Simulation summary

r²SCAN+rVV10 predicts that Na3SbBr6 (R-3) has an average volume per atom of 30.5 Å³/atom.
r²SCAN predicts that CdSO₄ (I4₁/a, #88) has an average volume per atom of 11.2 Å³/atom. When CdSO4 (Pmn21) is measured, the volume is 12.12 Å³/atom (diffraction).